compound, space group, system, theory, remark, result, measured
CaAc2Si2, P4/mbm, -, r2SCAN, -, C_abs/V of a small sphere in water (400–700 nm) 14 μm²/μm³; C_abs/V of a small sphere in water (700–1350 nm) 3.5 μm²/μm³, -
SrLaAuSi3, Fmmm, -, r2SCAN, -, bulk modulus B_0 83 GPa, -
Pd2AuZn, Fm-3m, "(110) surface, 6.6 Å film", PBEsol, -, electron work function 5.1 eV, -
HfTi4In3, P4/mmm, -, r2SCAN, "With all its spins parallel, the crystal lies 5.6 meV per spin above this order in r2SCAN, which is far less than in the model. So its spins don't follow the model, and none of these values can be relied on", Curie–Weiss temperature -114 K, -
K2Cu3PdF12, C2, -, r2SCAN, -, formation enthalpy -2.1 eV per atom, -
cesium tetrabromothallate(III) (CsTlBr4), P212121, -, r2SCAN and r2SCAN+rVV10, -, highest polar LO phonon frequency 210 cm-1, -
"glassy silicon lanthanum aluminum oxynitride (La/(Si+La+Al) = 0.14, Al/(Si+La+Al) = 0.05, N/(N+O) = 0.19)", -, -, r2SCAN+rVV10, a learned potential made the glass, Cahill-Pohl lower limit to the thermal conductivity at room temperature 1.1 W/(m·K); Cahill–Pohl κ_min in the high-temperature limit 1.3 W/(m·K); longitudinal wave velocity 6.20 km/s; transverse sound velocity 3.51 km/s, -
TiW, Pmmn, -, r2SCAN, -, elastic constant C11 329 GPa; elastic constant C12 151 GPa; elastic constant C13 124 GPa; elastic constant C22 266 GPa; elastic constant C23 131 GPa; elastic constant C33 293 GPa, -
CsZr8W60Bi8, Cmmm, -, r2SCAN+rVV10, -, V/N 19 Å3/atom, -
La8Co3, R-3, -, r2SCAN, -, bulk modulus B_0 26 GPa, -
W2MoSe6, P-6m2, at 2 GPa, r2SCAN+D3(BJ), -, relative volume variation -4.014 %, -
ZnAlSbTe, R3m, Te vacancy, DD-RSH-CAM, further charges may be stable, trap level E_t − E_v (0/2+) 0.78 eV; trap depth E_c − E_t (0/2+) 1.50 eV; trap level E_t − E_v (2-/0) 1.64 eV; trap depth E_c − E_t (2-/0) 0.64 eV, -
Na6Nb8O15(PO4)5, R32, -, r2SCAN, -, net spin moment 0.0 μB per atom, -
CaPbCoF6, P-31c, -, r2SCAN+U, -, energy offset ΔE to the next same-spin valence band 0.00 eV, -
SrHfP2O8, C2/m, -, MACE-MPA-0 (machine-learned potential), -, wavenumber of the lowest-lying optical phonon at the Brillouin zone centre (negative if imaginary) -36.35 cm-1, -
Zr9Cu2P4, P4/mbm, -, r2SCAN, -, formation enthalpy -1.0 eV per atom, -
orthorhombic silicon disulfide, -, T/K = 600, r2SCAN+rVV10, -, lattice part of the thermal conductivity along c 15 W/(m·K), -
BaAuScSe2S, Cmcm, -, r2SCAN, -, effective mass of holes in the a direction 0.30 mₑ; hole mass parallel to the c-axis 1.1 mₑ; effective hole mass parallel to b 1.7 mₑ, -
Hf2Ni2Sb, P4/mbm, -, r2SCAN, -, PDOS(E_F) of hafnium 5d orbitals per eV per atom of Hf 0.42; PDOS(E_F) of nickel 3d orbitals per eV per atom of Ni 0.20; PDOS(E_F) of antimony 5s orbitals per eV per atom of Sb 0.018; PDOS(E_F) of antimony 5p orbitals per eV per atom of Sb 0.099, -
V2Os2Al, I4/mmm, -, r2SCAN, -, D(E_F) 0.27 per eV per atom, -
PbZr3O8, I-42m, electrons, r2SCAN with spin–orbit coupling, -, (S²σ/τ)_max at room temperature 3.7 ×10¹⁰ W/(m K² s); (S²σ/τ)_max at T = 600 K 10 ×10¹⁰ W/(m K² s); (S²σ/τ)_max at T = 900 K 19 ×10¹⁰ W/(m K² s), -
beta-Ca2SiO4, P21/c, -, "r2SCAN+U ΔSCF, scaled to measurement", -, position of the lowest-energy 4f-5d absorption band of Eu(II) 2.58 eV; 5d → 4f emission energy E_em of Eu²⁺ 1.66 eV, -
Sc2VNiO6, P21/c, -, r2SCAN, -, mean distance d_avg of the 6 nearest atoms from the V site 1.932 Å, -
zinc pyrovanadate (Zn2V2O7), C2/c, -, PBE+U, -, lattice constant a 7.713 Å; unit cell dimension b 8.398 Å; unit-cell parameter c 10.28 Å; lattice angle β of the conventional cell 111.5 degrees, "a = 7.428, b = 8.329, c = 10.089 Å (alpha, monoclinic, 300 K, powder XRD, on the paper's own axes)"
KAgCr2O7, Pnma, -, r2SCAN, -, V/N 15 Å3/atom, volume = 15.38 Å³/atom (diffraction)
LiV3O3F7, P1, -, the RPA on the spins' coupling (on r2SCAN+U's orbitals), too small to rank the orders, RPA ferromagnetic stabilization energy -5 meV per magnetic atom, -
In2Sn3S7, P21/m, "(102) surface plane, outermost layer S, subsurface S and InSnS2", r2SCAN, -, direction-averaged surface stress (tensile positive) 0.1 N/m, -
LaPtAl2, Cmcm, -, r2SCAN, -, "L* 80; colour parameter a* -1; b* (CIELAB color) 5; CIE 1976 a,b chroma 6", -
BaAuSeF, Cmme, -, r2SCAN, -, "u_rms(Se) along a at 298 K 0.122 Å; √⟨u_b²⟩ of Se at 298 K 0.120 Å; root mean square atomic displacement (Se, ∥ c, 298 K) 0.121 Å; u_rms(F) along a at 298 K 0.120 Å; √⟨u_b²⟩ of F at 298 K 0.120 Å; root mean square atomic displacement (F, ∥ c, 298 K) 0.126 Å", -
ScNi2Si2, P4/nmm, -, r2SCAN, -, number of 3d electrons per scandium atom in filled states 1.9; mean energy of the filled scandium 3d states measured from the Fermi level -2.30 eV; number of 3d electrons per nickel atom in filled states 8.9; mean energy of the filled nickel 3d states measured from the Fermi level -2.65 eV; number of 3p electrons per silicon atom in filled states 3.1; mean energy of the filled silicon 3p states measured from the Fermi level -4.00 eV, -
LaRhAl, Pnma, -, r2SCAN, -, number of 3p electrons per aluminum atom in filled states 1.9; mean energy of the filled aluminum 3p states measured from the Fermi level -2.61 eV, -
Y3FeO6, Cmc21, -, r2SCAN+U, -, Y RMS displacement per axis at 0 K 0.035 Å; Fe RMS displacement per axis at 0 K 0.039 Å; O RMS displacement per axis at 0 K 0.055 Å, -